Task: estimate the r2SCAN+rVV10 result for rhombohedral K2AgAsBr6 (space group R-3).
Answer: ΔE_hull 15 meV/atom, cohesion energy 2.76 eV per atom and crystallographic density Dx 4.08 g/cc

Q: What does r2SCAN+rVV10 give for triclinic C13H9N3O6S2 (space group P-1)?
A: The ΔE_hull is 529 meV/atom, the cohesion energy is 4.85 eV per atom and the crystallographic density Dx is 1.75 g/cc.

Task: estimate the r2SCAN+rVV10 result for monoclinic Ca6Se5 (space group C2/m).
Answer: ΔE_hull 50 meV/atom, cohesion energy 4.51 eV per atom and crystallographic density Dx 3.47 g/cc

Task: estimate the r2SCAN+U result for Sr4Fe3ReO12 (space group Im-3m).
Answer: ΔE_hull 13 meV/atom, crystallographic density Dx 6.06 g/cc and ΔHf (incl. SOC) -2.435 eV per atom

Q: What does r2SCAN+U give for monoclinic NiP2O6 (space group C2/c)?
A: The ΔE_hull is 0.0 meV/atom and the crystallographic density Dx is 3.46 g/cc.

Q: What does r2SCAN+U+rVV10 give for monoclinic NaMn5Br12 (space group C2/m)?
A: The ΔE_hull is 23 meV/atom and the crystallographic density Dx is 4.28 g/cc.

Q: What does r2SCAN+rVV10 give for triclinic C26H26F6N8O6Si (space group P-1)?
A: The ΔE_hull is 267 meV/atom, the cohesion energy is 4.95 eV per atom and the crystallographic density Dx is 1.69 g/cc.

Task: estimate the r2SCAN result for CaAg2GeS4 (space group I-42m).
Answer: ΔE_hull 37 meV/atom, cohesion energy 3.75 eV per atom and crystallographic density Dx 4.38 g/cc

Task: estimate the r2SCAN result for monoclinic CsSbO2 (space group C2/c).
Answer: ΔE_hull 0.0 meV/atom, cohesion energy 3.86 eV per atom, crystallographic density Dx 4.94 g/cc and ΔHf (incl. SOC) -1.627 eV per atom

Task: estimate the r2SCAN+U result for tetragonal Cu2Te2O5Cl2 (space group P-4).
Answer: ΔE_hull 0.0 meV/atom, crystallographic density Dx 4.72 g/cc and ΔHf (incl. SOC) -1.001 eV per atom

Q: What does r2SCAN give for orthorhombic Ba5AlIr2O11 (space group Pnma)?
A: The ΔE_hull is 0.0 meV/atom, the cohesion energy is 5.53 eV per atom, the crystallographic density Dx is 7.05 g/cc and the ΔHf (incl. SOC) is -2.420 eV per atom.

In the lab, InTe (I4/mcm) shows a formation enthalpy of -71.2 kJ/mol (298.15 K, direct synthesis in a calorimetric bomb). In the lab, InTe (tetragonal, I4/mcm) shows a density of 6.29 g/cm³.
Task: estimate the r2SCAN+rVV10 result for hexagonal InTe (space group P63/mmc).
Answer: ΔE_hull 0.0 meV/atom, cohesion energy 3.01 eV per atom, crystallographic density Dx 5.60 g/cc and ΔHf (incl. SOC) -0.434 eV per atom